{"compound": "Mg3Cd2HgTe6", "space_group": "Cm", "system": "-3% uniaxial deformation along [100]", "method": "r²SCAN", "electron effective mass [m_e]": 0.15}
{"compound": "Cu2HgSnTe4", "space_group": "I-4", "method": "PET-MAD-S 1.6 (machine-learned potential)", "remark": "without LO-TO splitting", "top zone-centre optical mode [cm-1]": 174}
{"compound": "bixbyite In2O3", "space_group": "Ia-3", "system": "holes", "method": "HSE06 + SOC", "remark": "The holes are so heavy that they may hop rather than move in bands, which the calculation assumes", "maximum PF/τ at 300 K [×10¹⁰ W/(m K² s)]": 21, "maximum PF/τ at 600 K [×10¹⁰ W/(m K² s)]": 26, "maximum PF/τ at 900 K [×10¹⁰ W/(m K² s)]": 25}
{"compound": "Ca3Y4S8", "space_group": "R-3m", "method": "r²SCAN", "formation enthalpy [eV/atom]": -2.39}
{"compound": "Ra2AlAmO5", "space_group": "P21", "method": "r²SCAN shifted to the HSE06 gap", "refractive index for 589 nm light polarised at an angle of 54° to the a-axis": 1.93, "n (E ∥ b, λ = 589 nm)": 2.40, "principal refractive index at 589 nm (axis inclined 27° to c)": 2.42}
{"compound": "Cu2ZnSiTeS3", "space_group": "Cm", "method": "HSE06", "net magnetic moment μ [μ_B/atom]": 0.00}
{"compound": "CaYRh2", "space_group": "P4/mmm", "system": "point defect V(Rh)^{0}, 32-atom simulation cell", "method": "r²SCAN+rVV10", "N(E) within ~0.4 eV of E_F [states/eV per atom]": 0.400}
{"compound": "CuGeTeO6", "space_group": "C2/c", "method": "r²SCAN", "elastic stiffness C44 [GPa]": 40.1, "elastic stiffness C55 [GPa]": 19.1, "elastic stiffness C66 [GPa]": 68.9, "elastic stiffness C15 [GPa]": -17.7, "elastic stiffness C25 [GPa]": 15.9, "elastic stiffness C35 [GPa]": 5.1}
{"compound": "Ti4ZnInN2", "space_group": "P-6m2", "method": "r²SCAN", "Ti–N nearest-neighbor distance [angstrom]": 2.08, "Ti–Zn nearest-neighbor distance [angstrom]": 2.80, "Ti–In nearest-neighbor distance [angstrom]": 2.97}
{"compound": "Na2MgB4N4H20", "space_group": "I41/a", "system": "electron carriers", "method": "r²SCAN + SOC", "Seebeck coefficient (1e+18 cm⁻³ doping, 600 K) [μV K⁻¹]": -613, "Seebeck coefficient (1e+19 cm⁻³ doping, 600 K) [μV K⁻¹]": -415, "Seebeck coefficient (1e+20 cm⁻³ doping, 600 K) [μV K⁻¹]": -223, "Seebeck coefficient (1e+21 cm⁻³ doping, 600 K) [μV K⁻¹]": -60}
{"compound": "antiperovskite Lu3InN", "space_group": "Pm-3m", "method": "r²SCAN", "rigidity modulus [GPa]": 80, "Young modulus [GPa]": 190}
{"compound": "TiNi15Si4", "space_group": "P4/mmm", "method": "r²SCAN", "plasma frequency [eV]": 1.76, "rms band velocity at the Fermi level [×10⁵ m/s]": 1.53, "ρ_0 × λ [×10⁻¹⁶ Ω m²]": 27.8, "smallest intraband plasma frequency [eV]": 1.44, "highest plasma frequency ω_p in any direction [eV]": 1.90, "ρ × λ (best axis) [×10⁻¹⁶ Ω m²]": 24.8}
{"compound": "MgZnSe2", "space_group": "P-4m2", "system": "point defect Al(Mg), in the growth limit that most favours this defect", "method": "r²SCAN+rVV10 with HSE06 band edges", "remark": "further charges may be stable", "E_f(q = +1, E_F = E_VBM) [eV]": -1.96, "E_f(q = 0, E_F = E_VBM) [eV]": 0.94, "E_f(q = -1, E_F = E_VBM) [eV]": 4.37}
{"compound": "BC8 elemental silicon", "system": "-1.5% uniaxial deformation along [110]", "method": "r²SCAN", "average volume per atom [Å³ per atom]": 18.2, "experiment": "unstrained Si (Ia-3): volume = 18.26 Å³/atom (diffraction)"}
{"compound": "Pb2O3 (dilead trioxide)", "space_group": "R-3", "system": "point defect V(O), at the chemical potentials of the host's decomposition phases", "method": "r²SCAN+rVV10 with HSE06 band edges", "remark": "further charges may be stable", "E_f(q = +2, E_F = E_VBM) [eV]": -0.11, "E_f(q = +1, E_F = E_VBM) [eV]": 0.90, "E_f(q = 0, E_F = E_VBM) [eV]": 1.69, "E_f(q = -1, E_F = E_VBM) [eV]": 3.55, "E_f(q = -2, E_F = E_VBM) [eV]": 5.24}
{"compound": "Cr4Ir5Zn", "space_group": "P4/mmm", "method": "r²SCAN", "rigidity modulus [GPa]": 123, "Young modulus [GPa]": 312, "Poisson ratio (ν)": 0.27, "volumetric mass density [g/cm^3]": 15.1, "bulk modulus [GPa]": 228, "universal elastic anisotropy index": 1.1}
{"compound": "Ni7Ag2", "space_group": "P-62m", "method": "r²SCAN", "computed E_g [eV]": 0.00}
{"compound": "YMn6Ga2Sn4", "space_group": "P6/mmm", "method": "r²SCAN", "principal component of the electric field gradient at the gallium site [×10²¹ V/m²]": -7.01, "Ga quadrupolar asymmetry parameter η_Q": 0.00, "size of the Ga NMR quadrupolar coupling C_Q [MHz]": 29.0, "highest pure quadrupole resonance frequency of gallium [MHz]": 14.5}
{"compound": "CaTh3P4", "space_group": "Cmmm", "method": "r²SCAN+rVV10", "volumetric mass density [g/cm^3]": 7.11, "energy above the convex hull of competing phases [meV per atom]": 0, "cohesive energy (E_coh) [eV/atom]": 6.11, "D(E_F) [per eV per atom]": 0.37}
{"compound": "D022 NbGa3", "method": "r²SCAN", "Ga–Ga nearest-neighbor distance [angstrom]": 2.68, "Nb–Ga nearest-neighbor distance [angstrom]": 2.68}
{"compound": "Ca2Au14In5", "space_group": "R3", "method": "r²SCAN", "volumetric mass density [g/cm^3]": 13.27, "energy above the convex hull of competing phases [meV per atom]": 67, "cohesive energy (E_coh) [eV/atom]": 3.37, "D(E_F) [per eV per atom]": 0.32}
{"compound": "Ti2Ge", "space_group": "P63/mmc", "method": "r²SCAN", "net magnetic moment μ [μ_B/atom]": 0.00}
{"compound": "CaAl2S4 (calcium thioaluminate)", "space_group": "I4/m", "method": "PBEsol", "remark": "without LO-TO splitting", "top zone-centre optical mode [cm-1]": 504}
{"compound": "Mg3Ir2Cu", "space_group": "Cmmm", "system": "(100) surface, thickness t = 4.3 Å", "method": "LDA", "electron work function [eV]": 3.07}